First-principles data

In experiments on NdN (Fm-3m), the density is 7.69 g/cm³ (cubic, theoretical density). DFT-r2SCAN predicts that neodymium mononitride (#225) has a calculated density of 7.65 g/cc and an energy relative to competing phases of -255 meV/atom.

DFT-r2SCAN gives NiCuO2 (#141) a calculated density of 6.77 g/cc, an energy relative to competing phases of 25 meV/atom and a cohesive energy of 4.50 eV/atom.

DFT-r2SCAN gives ZnPtSi (#129) a calculated density of 9.71 g/cc, a cohesive energy of 4.43 eV/atom and a density of states at the Fermi level of 0.337 per eV per atom.

DFT-r2SCAN predicts that YBaKF6 (#216) has a calculated density of 3.00 g/cc, an energy relative to competing phases of 175 meV/atom and a cohesive energy of 5.26 eV/atom.

In experiments on BiFeO3 (R3c), the density is 8.39 g/cm³ (polycrystal, X-ray). DFT-r2SCAN predicts that R-phase BFO has a calculated density of 8.34 g/cc, an energy relative to competing phases of 8 meV/atom and a cohesive energy of 4.57 eV/atom.

DFT-r2SCAN predicts that NaCs2SbF6 (#225) has a calculated density of 4.66 g/cc and a cohesive energy of 3.82 eV/atom.

DFT-r2SCAN gives Ba2Ge2HF (Amm2) a calculated density of 4.96 g/cc, a cohesive energy of 3.96 eV/atom and a density of states at the Fermi level of 0.296 per eV per atom.

In the lab, Ti4SiC3 (P63/mmc) shows a density of 4.59 g/cm³ (theoretical density from lattice parameters). DFT-PBE predicts that Ti4SiC3 MAX phase has a calculated density of 4.57 g/cc, an energy relative to competing phases of -1 meV/atom, a cohesive energy of 7.00 eV/atom and a density of states at the Fermi level of 0.35 per eV per atom.

In experiments on LaSn3 (Pm-3m), a = 4.769 Å. DFT-PBEsol predicts that AuCu3-type lanthanum tristannide has a calculated density of 7.761 g/cc, an average nearest-neighbour interatomic distance of 3.346 angstrom, a lattice constant a of 4.731 angstrom and a mean separation ⟨d⟩ between tin and its 12 closest neighbors of 3.346 angstrom.

DFT-PBE predicts that Ir4CeB4 (#86) has a calculated density of 13.44 g/cc, an energy relative to competing phases of -49 meV/atom, a cohesive energy of 7.08 eV/atom and a density of states at the Fermi level of 0.78 per eV per atom.

r2SCAN+rVV10 predicts that MgBi4Te7 (#164) has a calculated density of 7.22 g/cc, an energy relative to competing phases of 4 meV/atom and a cohesive energy of 2.85 eV/atom.

DFT-r2SCAN predicts that calcium hafnium sulfide (#62) has a calculated density of 4.78 g/cc, an energy relative to competing phases of 30 meV/atom and a cohesive energy of 5.50 eV/atom.

DFT-r2SCAN gives AgBa2InO4 (P4/mmm) a calculated density of 6.27 g/cc, an energy relative to competing phases of 15 meV/atom and a cohesive energy of 4.64 eV/atom.

DFT-r2SCAN gives Sn2GaV2 (#64) a calculated density of 7.74 g/cc and a cohesive energy of 3.87 eV/atom.

DFT-r2SCAN predicts that Na2As2SeS3 (P1) has a calculated density of 3.15 g/cc, an energy relative to competing phases of 0 meV/atom and a cohesive energy of 3.12 eV/atom.

r2SCAN+rVV10 gives ThNH (#62) a calculated density of 9.19 g/cc, an energy relative to competing phases of 18 meV/atom and a cohesive energy of 5.97 eV/atom.

r2SCAN+rVV10 gives Bi2TlO4I (#123) a calculated density of 9.25 g/cc, an energy relative to competing phases of 4 meV/atom and a cohesive energy of 3.66 eV/atom.

DFT-r2SCAN predicts that Pt5Si (#140) has a calculated density of 18.68 g/cc, a cohesive energy of 5.83 eV/atom and a density of states at the Fermi level of 0.80 per eV per atom.

In the lab, SrTl (Pm-3m) shows a = 4.032 Å (CsCl type (B2), X-ray diffraction). DFT-PBEsol gives SrTl (Pm-3m) a calculated density of 7.497 g/cc, an average nearest-neighbour interatomic distance of 3.476 angstrom, a lattice constant a of 4.014 angstrom and a mean bond length between the Sr site and its 8 nearest neighbours of 3.476 angstrom.

r2SCAN+rVV10 gives Bi2CuCa (#129) a calculated density of 8.57 g/cc, a cohesive energy of 3.27 eV/atom and a density of states at the Fermi level of 0.386 per eV per atom.

When In2IrLi (Fm-3m) is measured, a = 6.464 Å (diffraction). DFT-PBEsol predicts that In2IrLi (#225) has a calculated density of 10.63 g/cc, an average nearest-neighbour interatomic distance of 2.791 angstrom, a lattice constant a of 6.447 angstrom and a mean bond length between the In site and its 8 nearest neighbours of 2.791 angstrom.

DFT-r2SCAN gives RbBi2F7 (Cmm2) a calculated density of 5.86 g/cc, an energy relative to competing phases of 27 meV/atom and a cohesive energy of 3.84 eV/atom.

DFT-PBE gives Ti2MgB6 (#191) a calculated density of 3.82 g/cc, a cohesive energy of 6.25 eV/atom and a density of states at the Fermi level of 0.10 per eV per atom.

DFT-PBE predicts that chromium(III) carbodiimide (#12) has a calculated density of 2.98 g/cc and a cohesive energy of 5.81 eV/atom.

DFT-PBE gives Al2TiSi (#119) a calculated density of 3.62 g/cc, an energy relative to competing phases of 17 meV/atom, a cohesive energy of 4.58 eV/atom and a density of states at the Fermi level of 0.27 per eV per atom.

r2SCAN+D4 gives HgICl (#59) a calculated density of 5.96 g/cc and an energy relative to competing phases of 34 meV/atom.

DFT-r2SCAN predicts that LiC2O4(BF4) (Cm) has a calculated density of 1.99 g/cc and a cohesive energy of 5.41 eV/atom.

DFT-r2SCAN gives NaPt2Se3 (R-3m) a calculated density of 7.78 g/cc, an energy relative to competing phases of 10 meV/atom and a cohesive energy of 4.01 eV/atom.

r2SCAN+rVV10 predicts that SrCuScTe3 (Cmcm) has a calculated density of 5.83 g/cc, an energy relative to competing phases of -7 meV/atom and a cohesive energy of 4.27 eV/atom.

DFT-r2SCAN predicts that K3SbSe3 (#161) has a calculated density of 3.36 g/cc, an energy relative to competing phases of 18 meV/atom and a cohesive energy of 2.93 eV/atom.

DFT-r2SCAN gives lanthanum tantalum oxynitride (#26) a calculated density of 9.06 g/cc, an energy relative to competing phases of 11 meV/atom and a cohesive energy of 7.10 eV/atom.

DFT-r2SCAN predicts that Mo2CeSi2C (#123) has a calculated density of 6.97 g/cc, a cohesive energy of 5.90 eV/atom and a density of states at the Fermi level of 0.48 per eV per atom.